Simulation summary

CaCo₄P₃ (P4/mmm, #123) / r2SCAN / cell volume per atom 12.8 A^3/atom
Ga4P4Se3S13 (P1) / r2SCAN+rVV10 / theoretical VBM–CBM gap 2.31 eV
Ca₂IN (R3̄m, #166) / HSE06 / theoretical smallest valence-to-conduction band separation at the same k-point 3.46 eV
Ba₄Rb₂S₅ (P3̄m1, #164) / r2SCAN+rVV10 / cell volume per atom 33.5 A^3/atom
As₂SZr₂ (P3̄m1, #164) / PBEsol / E_f -0.87 eV atom⁻¹
AgVF7 (Imma) / r2SCAN+U / net spin moment 0.00 μ_B/atom
Cs₂Se₂Te (Immm, #71) / r2SCAN / density 4.86 g/cm^3 / decomposition energy (negative if stable) 34 meV atom⁻¹ / crystal binding energy relative to isolated atoms 2.73 eV atom⁻¹
thortveitite-type indium germanate (C2/m, #12) / a calculation of effective masses (r2SCAN on HSE06's structure, without spin-orbit coupling) / hole effective mass in the lightest direction 1.53 m_0 / largest principal effective mass of holes 7.94 m_0 / energy separation between the highest and second-highest valence bands at the VBM k-point 0.38 eV / minimum energy separation to the next conduction band for states near the CBM 4.47 eV / minimum splitting between the top two valence bands near the VBM 0.02 eV
Pb4CuO5 (P422) / r2SCAN / E_f -1.03 eV atom⁻¹
K2PbCl6 (P312) / r2SCAN+rVV10 / density 2.80 g/cm^3 / crystal binding energy relative to isolated atoms 2.95 eV atom⁻¹
MgNiO₆Tc₂ (R32, #155), transition: Néel / r2SCAN linear response, Monte Carlo / Néel point calculated by the linear-response method 449 K
NiAl5 (P4/mmm) / SevenNet-l3i5 (machine-learned potential) / elastic stiffness coefficient c44 19.70 GPa / Hill-averaged Poisson ratio 0.377 / vL (polycrystal) 6.274 km/s / transverse elastic wave velocity in the polycrystal 2.785 km/s / θD^el 381.4 K
InAlSi (F-43m) / PET-OMat-S (machine-learned potential) / cell volume per atom 22.8 A^3/atom
Sr2MgCd2 (C2/m) / r2SCAN, for the best-conducting or the mean polarisation / lowest plasmon energy (best-conducting or mean polarization) 8.18 eV
ordered AlP₀.₇₅As₀.₂₅ (P4̄m2, #115), in the unit cell of Ga₄P₃As / PBEsol / average nearest-neighbor distance ⟨dNN⟩ 2.371 angstrom / Al-site bond length averaged over the 4 nearest neighbours 2.378 angstrom
half-Heusler lithium zinc arsenide, under 12 GPa pressure / PBEsol / lowest zone-center optical phonon frequency (negative if imaginary) 231.3 cm^-1 / directionally averaged lattice thermal conductivity κL at 300 K 16.91 W/mK / κl,avg (300 K, no isotope scattering) 17.41 W/mK
LiPt₂ (Fd3̄m, #227) / PET-OMAD-S (machine-learned potential) / cell volume per atom 16.5 A^3/atom [expt.: volume = 18.29 Å³/atom (diffraction)]
rock-salt CaO (Fm-3m) / PET-MAD-S 1.6 (machine-learned potential) / cell volume per atom 13.8 A^3/atom [expt.: volume = 13.92 Å³/atom (298 K, diffraction)]
CoCu₃Ni₂ (Pmmm, #47), under uniaxial strain of -1% in the [010] direction / PBE / D(E) averaged from about 0.2 eV below to about 0.2 eV above EF 0.806 states/eV per atom / spin polarization near the Fermi level -55.54 % / largest local spin magnetic moment μ_spin 1.739 Bohr magnetons / E(ε) − E(0) 0.375 meV atom⁻¹ / uniaxial stress σ (positive in tension) -1.031 GPa
CsFNaO₃P (P2₁/m, #11) / r2SCAN / E_f -2.57 eV atom⁻¹
tantalum phosphide (P6̄m2, #187), in the unit cell of MoP / PBEsol / average nearest-neighbor distance ⟨dNN⟩ 2.439 angstrom / Ta-site bond length averaged over the 6 nearest neighbours 2.439 angstrom
F₂O₄SSr₂ (C2/c, #15) / r2SCAN / net spin moment 0.00 μ_B/atom
BrF₃RbSb (P1̄, #2) / r2SCAN, with polar phonons by Feynman's polaron / electron large-polaron effective mass 4.393 m_0
perovskite lanthanum rhodate / HSE06 / theoretical smallest valence-to-conduction band separation at the same k-point 2.14 eV [expt.: band gap = 1.6 eV (perovskite, approximate value)]